Simulation summary

Crystal & Symmetry & System & measured & Method & Remark & Result \\
\hline
Mg$_2$TiRh$_4$In & P4/mmm, no. 123 & - & - & r2SCAN & - & mean atoms-in-molecules (AIM) basin volume for Mg 5.0 Å^3; mean atoms-in-molecules (AIM) basin volume for Ti 9.5 Å^3; mean atoms-in-molecules (AIM) basin volume for Rh 21.2 Å^3; mean atoms-in-molecules (AIM) basin volume for In 15.8 Å^3 \\
CsPbBr3 & Cmcm & +3.6% biaxial strain in the (010) plane & unstrained CsPbBr3 (Pnma): volume = 39.66 Å³/atom (293 K, diffraction) & r2SCAN & - & mean atomic volume 39.3 Å³ per atom \\
LaMg$_2$Cu$_2$Ge$_2$ & R$\bar{3}$m, no. 166 & - & - & r2SCAN & - & D(E$_F$) 0.23 per eV per atom \\
YHfGe & P4/nmm, no. 129 & - & - & HSE06 & - & incompressibility 92 GPa \\
C$_{20}$H$_{18}$N$_2$O$_8$ & P$\bar{1}$, no. 2 & - & - & r2SCAN+rVV10 & - & effective mass of holes at an angle of 15° to [11$\bar{1}$] 8.4 m_0; effective hole mass along a direction 34° from the a axis 19 m_0; effective mass of holes at an angle of 13° to [1$\bar{1}$0] 31 m_0 \\
Cu$_2$Al$_2$TeS$_3$ & C2, no. 5 & Te-site N & - & r2SCAN with HSE06 band edges & further charges may be stable & (0/-1) CTL above the VBM 0.53 eV; (0/-1) CTL below the CBM 1.85 eV \\
SrPd$_2$InGe & P4/nmm, no. 129 & - & - & r2SCAN & metallic, and in good metals electrons carry most of the heat & ratio of bulk modulus to shear modulus 3.38; longitudinal elastic wave velocity (v$_l$) 3.95 km/s; transverse wave speed c$_T$ 1.82 km/s; average sound velocity 2.05 km/s; Debye characteristic temperature 220 K; minimum lattice contribution to the thermal conductivity 0.55 W/(m K) \\
BiMgO$_3$ & Pnma, no. 62 & holes in the valence band & - & r2SCAN + spin-orbit coupling & The undoped crystal's own electrons and holes change the coefficient by 10 μV/K or more up to 10²¹ per cm³ at 300 K, up to 10²¹ at 600 K and up to 10²¹ at 900 K, and the second set's often at heavier doping and lower temperature too. Those values hang on the overlap, and on giving electrons and holes the same relaxation time. r2SCAN can close a real gap. HSE06 gives these bands no gap & Seebeck coefficient at 600 K and a carrier concentration of 1e+18 cm⁻³ 0 uV/K; Seebeck coefficient at 600 K and a carrier concentration of 1e+19 cm⁻³ 0 uV/K; Seebeck coefficient at 600 K and a carrier concentration of 1e+20 cm⁻³ 2 uV/K; Seebeck coefficient at 600 K and a carrier concentration of 1e+21 cm⁻³ 19 uV/K \\
Cs$_3$NaV$_2$Br$_9$ & C2/m, no. 12 & - & - & r2SCAN+U+rVV10 & - & mean atomic volume 31.0 Å³ per atom \\
RuSe2 & C2/m & +2.4% shear strain between [001] and [010] & - & r2SCAN+D3(BJ) & - & lowest ω$_{opt}$(Γ) (< 0 if imaginary) 105.2 cm^-1 \\
double perovskite Sr$_2$NdTaO$_6$ & - & - & - & r2SCAN & - & Fröhlich α (electrons) 2.70; polaronic binding energy of a conduction electron 187 meV; electron polaron effective mass 1.3 m_0; effective LO phonon energy ħω_LO 67 meV \\
Hf3MoN6 & P21/m & - & - & r2SCAN & - & calculated E$_g$ 1.10 eV \\
C15 TaCo2 & Fd-3m & - & - & r2SCAN & - & N_5d(E$_F$) of Ta in states/(eV·Ta atom) 0.85; N_3d(E$_F$) of Co in states/(eV·Co atom) 0.51 \\
melilite-type Sr$_2$MgGe$_2$O$_7$ & - & O-site N, site 2c at 0 0.5 0.82, in the growth that favours it most & - & r2SCAN with HSE06 band edges & - & formation energy for E$_F$ in the middle of the band gap 2.62 eV \\
Ta$_3$WN$_4$ & P$\bar{6}$m2, no. 187 & - & - & r2SCAN & - & √⟨v_F²⟩ 4.51 10⁵ m/s; plasma frequency ω$_p$ along a 4.47 eV; ħω_p,b 4.47 eV; plasma energy along the c direction 4.16 eV \\
Sr$_3$Ir$_4$Ge$_4$ & Immm, no. 71 & - & - & r2SCAN & - & N(E$_F$) including spin-orbit coupling 0.44 per eV per atom \\
BaRhBiSb & P4/nmm, no. 129 & - & - & r2SCAN+rVV10 & - & reflectance at 450 nm 41 %; reflectance at 550 nm 42 %; reflectance at 633 nm 57 %; reflectance at 650 nm 59 % \\
BaRuSbO6 & P312 & - & - & r2SCAN & - & ratio of bulk modulus to shear modulus 2.44; longitudinal elastic wave velocity (v$_l$) 5.28 km/s; transverse wave speed c$_T$ 2.72 km/s; average sound velocity 3.05 km/s; Debye characteristic temperature 364 K; minimum lattice contribution to the thermal conductivity 0.96 W/(m K) \\
MgBe$_2$O$_3$ & Cmc2$_1$, no. 36 & - & - & HSE06 & - & mean atomic volume 8.1 Å³ per atom \\
La2CrO2Se2 & P-1 & at 600 K & - & r2SCAN & - & frequency at which the normalised accumulated lattice thermal conductivity for 100 nm crystallites reaches 50% 65 cm^-1; frequency at which the normalised accumulated lattice thermal conductivity for 100 nm crystallites reaches 90% 379 cm^-1 \\
BeGeAs2 & I-42d & Al on Ge's site & - & r2SCAN with HSE06 band edges & - & (0/-1) CTL above the VBM 0.04 eV; (0/-1) CTL below the CBM 1.26 eV \\
WSi$_2$N$_4$/HfNI van der Waals heterostructure & - & - & - & r2SCAN+rVV10 with HSE06 band edges & - & conduction band offset of WSi$_2$N$_4$ with respect to HfNI 0.867 eV \\
Cs$_3$Ga$_2$F$_9$ & P6$_3$/mmc, no. 194 & - & - & r2SCAN & without LO-TO splitting & top zone-centre optical mode 577 cm^-1 \\
Ag$_3$In$_3$SnS$_8$ & R$\bar{3}$m, no. 166 & - & - & r2SCAN shifted to the HSE06 gap & - & calculated E$_{onset}$ − E$_g$ 0.19 eV; direct absorption onset at α = 10 μm⁻¹ 3.24 eV; absorption coefficient at 589 nm from direct transitions 2.3 per μm; ideal solar cell efficiency for a 0.5 μm thick absorber with direct absorption only 23.5 % \\